Computed values

r2SCAN+D3(BJ) predicts that arsenic monoxide (P-1) has a volume of 15.7 Å³ per atom.
r²SCAN predicts that SrHgF<sub>5</sub> (C2/c) has a volume of 18.9 Å³ per atom.
GGA-PBEsol gives LaCu4Zn2 (I4/mmm) a volume of 14.9 Å³ per atom.
MACE-MPA-0+D3(BJ) (machine-learned potential) gives ZrTiS<sub>4</sub> (P2/m) ((100)-plane biaxial strain: +3%) a volume of 21.5 Å³ per atom.
r²SCAN predicts that Be<sub>3</sub>HgZn<sub>3</sub>S<sub>7</sub> (R3m) has a volume of 18.1 Å³ per atom.
GGA-PBEsol predicts that ZrScNi7 (Cm) has a volume of 12.4 Å³ per atom.
r²SCAN gives Pd<sub>2</sub>Cu<sub>5</sub>Zn (Pbam) a volume of 12.6 Å³ per atom.
HSE predicts that MgCrF<sub>6</sub> (R-3) has a volume of 12.9 Å³ per atom. When MgCrF6 (R-3) is measured, the volume is 12.29 Å³/atom (diffraction).
MACE-MPA-0 (machine-learned potential) predicts that Y3Ni4Sn4 (Immm) has a volume of 20.1 Å³ per atom.
HSE predicts that Zr<sub>4</sub>B<sub>2</sub>SbS (P-6m2) has a volume of 17.5 Å³ per atom.
r2SCAN+rVV10 gives BaAg<sub>2</sub>SeS (I4cm) a volume of 26.9 Å³ per atom.
GGA-PBEsol predicts that NaOsO<sub>3</sub> (R-3c) has a volume of 10.8 Å³ per atom.
r²SCAN predicts that PtPdGe2 (Pmn21) has a volume of 16.3 Å³ per atom.
r²SCAN predicts that Ni<sub>3</sub>In<sub>2</sub>O<sub>6</sub> (C2/m) has a volume of 11.1 Å³ per atom.
r²SCAN gives AgMoO<sub>3</sub>F (P2<sub>1</sub>/m) a volume of 14.1 Å³ per atom.
GGA-PBEsol gives In<sub>2</sub>GaAlAs<sub>4</sub> (I-42m) a volume of 25.3 Å³ per atom.
r2SCAN+rVV10 predicts that TlNbO<sub>2</sub>F<sub>2</sub> (Amm2) has a volume of 16.4 Å³ per atom.
r²SCAN gives Zr<sub>3</sub>Zn<sub>2</sub>Al (Cmmm) a volume of 18.7 Å³ per atom.
r²SCAN predicts that AlPO4 (Cm) has a volume of 15.6 Å³ per atom. Experimentally, AlPO4 (P3121) has a volume of 12.89 Å³/atom (diffraction).
GGA-PBEsol predicts that Ga2AlN3 (P3m1) (+3% uniaxial strain along [0001]) has a volume of 11.3 Å³ per atom.
CHGNet 0.3.0 (machine-learned potential) predicts that Ag<sub>2</sub>Sn<sub>2</sub>SiGeSe<sub>8</sub> (C2) ((010)-plane biaxial strain: -2%) (remark: doubtful: it relaxed to a cell whose proportions differ from the given one's by over 8%) has a volume of 28.0 Å³ per atom.
r²SCAN gives HfRhAuZn (I-4m2) a volume of 16.0 Å³ per atom.
r2SCAN+SOC predicts that Li<sub>3</sub>AcAs<sub>2</sub> (P-3m1) has a volume of 20.5 Å³ per atom.
GGA-PBEsol gives Au<sub>2</sub>WSe (R-3m) a volume of 19.5 Å³ per atom.
r²SCAN gives Nb<sub>4</sub>BTe<sub>5</sub> (C2/m) a volume of 23.1 Å³ per atom.
HSE predicts that hcp iron ((11-20)-plane biaxial strain: -1.5%) has a volume of 9.4 Å³ per atom. When unstrained Fe (Im-3m) is measured, the volume is 11.78 Å³/atom (298 K, diffraction).
MS2 predicts that L12 ScIr3 (Pm-3m) has a volume of 14.8 Å³ per atom.
r²SCAN gives Remeika phase Y<sub>3</sub>Co<sub>4</sub>Ge<sub>13</sub> a volume of 16.6 Å³ per atom.
r²SCAN predicts that Sr<sub>4</sub>CoAu (P4/mmm) (remark: doubtful) has a volume of 37.8 Å³ per atom.
rigid-ion Morse (force field) predicts that TiMnO<sub>3</sub> (R3c) ((0001)-plane biaxial strain: -2.4%) has a volume of 10.4 Å³ per atom. In the lab, unstrained TiMnO3 (R-3) shows a volume of 10.89 Å³/atom (diffraction).
DFT-LDA predicts that bromine (Cmce) has a volume of 25.6 Å³ per atom. Experimentally, it has a volume of 31.89 Å³/atom (5 K, diffraction).
r2SCAN+rVV10 predicts that Cs3Pb2NpTe6 (C2/m) has a volume of 41.1 Å³ per atom.